First-principles data

- MnGaSi (space group P4/nmm): r²SCAN max. atomic moment 2.39 μ_B, saturation magnetisation μ_0M_s 0.62 T, magnitude of the spin polarisation P at the Fermi energy 35 %, lowest energy among non-FM spin configurations, referenced to FM 35 meV per magnetic atom
- HgP2 (space group R3m): r2SCAN+rVV10 theoretical energy gap 0.71 eV
- barium calcium magnesium arsenide BaCaMgAs2 (space group Cmc2_1, orthorhombic): r2SCAN+rVV10 and r2SCAN 44 component of the elastic stiffness tensor in Voigt notation 25.1 GPa, 55 component of the elastic stiffness tensor in Voigt notation 33.4 GPa, 66 component of the elastic stiffness tensor in Voigt notation 43.5 GPa
- K2LiIF6 (space group P-1, triclinic): r²SCAN theoretical smallest direct band-gap energy E_g,dir 3.85 eV, theoretical E_g (with SOC) 3.77 eV
- beta-Si3N4 (space group P6_3/m, hexagonal), V_N-C_Si: HSE06 (remark: C_Si–v_N(-3) can rearrange into a lower defect; C_Si–v_N can rearrange into a lower defect) total magnetic moment in charge state -3 0 μ_B
- copper niobium antimonide CuNb2Sb3 (space group P-4m2, tetragonal), -1.5% uniaxial deformation along [001]: r²SCAN atomic volume 19.7 Å^3/atom
- magnesium vanadium oxide Mg2VO3 (space group P-3m1, trigonal), at 300 kelvin: r2SCAN+U lattice thermal conductivity 31 W/mK, isotopically pure κ_ph 33 W/mK, polycrystalline lattice thermal conductivity (100 nm grain size) 20 W/mK, lattice component of thermal diffusivity 9.5 mm²/s, volumetric heat capacity at constant volume 3.26 MJ/(m³ K), anharmonic linewidth/frequency (heat-capacity-weighted, %) 0.58
- CH8N3O4PS (space group C2/c, monoclinic): r2SCAN+rVV10 electron DOS mass m_de 2.6 m₀, effective density of states in the conduction band at room temperature 1e+20 cm^-3, ΔE to next CB 0.41 eV, effective hole mass 5.9 m₀, valence band DOS mass 6.3 m₀, hole effective density of states (Nv) at room temperature 4e+20 cm^-3
- AuSiF6 (space group P-1), at 300 K: r2SCAN+rVV10 median group velocity of heat-carrying phonons 2.3 km s⁻¹
- CaEu(OH)2Br2 (space group P3m1, trigonal): r2SCAN shifted to the HSE06 gap n_⊥c (λ = 589 nm) 1.84, n_c(589 nm) 1.81
- Ti3VC2Sb2 (space group P3m1): r²SCAN energy width ΔE of the hyperbolic window 0.00 eV, mean interband ε″ (800–2500 nm) 39
- CdZnGeSe4 (space group I-4, tetragonal): r2SCAN+rVV10 theoretical smallest direct band-gap energy E_g,dir 1.32 eV
- tetragonal BaTiO3, Mo_Ba center, in the growth environment that most promotes this defect: r2SCAN with HSE06 band edges (remark: further charges may be stable; By its imaginary polar vibration the perfect crystal would distort at 0 K, and these numbers are for the undistorted form) ΔH_f (E_F = E_VBM + E_g/2) -0.24 eV
- BaSrCaWO6 (space group P222, orthorhombic): r2SCAN+SOC spin splitting of the valence band 0.00 meV, magnitude of the conduction-band spin splitting 0.00 meV
- BaCaLa2Co intermetallic (space group P4/mmm, tetragonal): r²SCAN V_zz at the Ba nucleus 2.05 ×10²¹ V/m², asymmetry parameter η of the Ba EFG tensor 0.00, Ba NQCC (absolute value) 11.7 MHz, highest nuclear quadrupole resonance frequency of barium 5.84 MHz, V_zz at the Ca nucleus -5.57 ×10²¹ V/m², asymmetry parameter η of the Ca EFG tensor 0.00
- YMg4Au intermetallic (space group P-62m, hexagonal): r²SCAN unscreened Drude plasma energy 3.55 eV, unscreened plasma energy (minimum over polarisation directions) 2.90 eV, lowest volume plasmon energy E_p 10.61 eV, plasmonic figure of merit −ε′/ε″ at 633 nm 0.54, opaque-surface solar absorptance α_sol 31 %, daylight transmission at 10 nm thickness 27 %
- stibiocolumbite (NbSbO4): r²SCAN shear modulus G 43 GPa, elastic modulus (E) 107 GPa
- CdF2(110)/Cu2HgGeS4(110) stack: r2SCAN+rVV10 with HSE06 band edges valence band discontinuity ΔE_v (positive if higher in CdF2) -4.22 eV, conduction band discontinuity ΔE_c (positive if higher in CdF2) -0.0739 eV
- Mo0.25W0.75Se2 on MoS2: r2SCAN+rVV10 interface binding energy 17.62 meV/Å^2, interface spacing 3.483 Å, interface dipole -0.051 eV
- tungsten oxide WO3 (space group P31m, trigonal): r²SCAN shear modulus G 57 GPa, elastic modulus (E) 149 GPa
- szomolnokite (FeSO4·H2O): PBE+U atomic volume 10.8 Å^3/atom [experiment: volume 10.12 Å³/atom (298 K, diffraction)]
- Cs2SO3 (space group P-3m1, trigonal): r²SCAN atomic volume 23.6 Å^3/atom
- skutterudite PrFe4Sb12, (111) surface, top layer PrSb3 (out of PrSb6), then 3 Sb, 3 Fe (out of 4 Fe) and 3 Sb: r²SCAN work function 4.35 eV
- Sr2H3I (space group P-3m1), holes: r2SCAN+SOC absolute Seebeck coefficient S(T = 600 K) at doping level N = 1e+18 cm⁻³ 536 μV/K, absolute Seebeck coefficient S(T = 600 K) at doping level N = 1e+19 cm⁻³ 340 μV/K, absolute Seebeck coefficient S(T = 600 K) at doping level N = 1e+20 cm⁻³ 153 μV/K
- Y2Be2SiO7 (space group P-42_1m, tetragonal): r²SCAN atomic volume 10.5 Å^3/atom [experiment: volume 10.50 Å³/atom (diffraction)]
- Ca2Pt3ZnGa4 intermetallic (space group P-4m2, tetragonal): r²SCAN 11 component of the elastic stiffness tensor in Voigt notation 122 GPa, 12 component of the elastic stiffness tensor in Voigt notation 74.3 GPa, 13 component of the elastic stiffness tensor in Voigt notation 98.1 GPa, 33 component of the elastic stiffness tensor in Voigt notation 156 GPa, 44 component of the elastic stiffness tensor in Voigt notation 27.6 GPa, 66 component of the elastic stiffness tensor in Voigt notation 23.9 GPa
- cadmium manganese vanadium oxide CdMnV2O7 (space group C2, monoclinic): HSE06 theoretical smallest direct band-gap energy E_g,dir 2.98 eV
- calcium copper fluoride CaCuF5 (space group C2/c, monoclinic): r²SCAN hull distance 9 meV atom⁻¹, cohesive energy of the solid 4.24 eV/atom, ρ_calc 3.42 g cm⁻³
- MgCdZn2Te4 (space group I-42m), electrons: HSE06+SOC absolute Seebeck coefficient S(T = 600 K) at doping level N = 1e+18 cm⁻³ -333 μV/K, absolute Seebeck coefficient S(T = 600 K) at doping level N = 1e+19 cm⁻³ -155 μV/K, absolute Seebeck coefficient S(T = 600 K) at doping level N = 1e+20 cm⁻³ -79 μV/K
- Na2TbMoO4(PO4) (space group Ibca, orthorhombic): r²SCAN Mo NQCC (absolute value) 2.79 MHz, highest nuclear quadrupole resonance frequency of molybdenum 0.791 MHz, V_zz at the P nucleus 1.36 ×10²¹ V/m², asymmetry parameter η of the P EFG tensor 0.12
- LiEu2(CN2)I3 (space group Fd-3m): r²SCAN N NQCC (absolute value) 0.740 MHz, highest nuclear quadrupole resonance frequency of nitrogen 0.555 MHz, V_zz at the I nucleus 3.83 ×10²¹ V/m², asymmetry parameter η of the I EFG tensor 0.04, I NQCC (absolute value) 63.7 MHz, highest nuclear quadrupole resonance frequency of iodine 19.1 MHz
- wurtzite ZnO (space group P63mc), Na on Zn's site next to S on O's site: HSE06 (remark: Na_Zn–S_O(+5) can rearrange into a lower defect; the host may rearrange around Na_Zn–S_O(+5); Na_Zn–S_O(+5) may not be converged; a level of Na_Zn may be missing; the host may rearrange around S_O(+2)) pair binding energy (energy cost of separating the pair) for (Na_Zn–S_O) (q = +5) formed from Na_Zn (q = -1) + S_O (q = +2) + 4 h⁺ 4.34 eV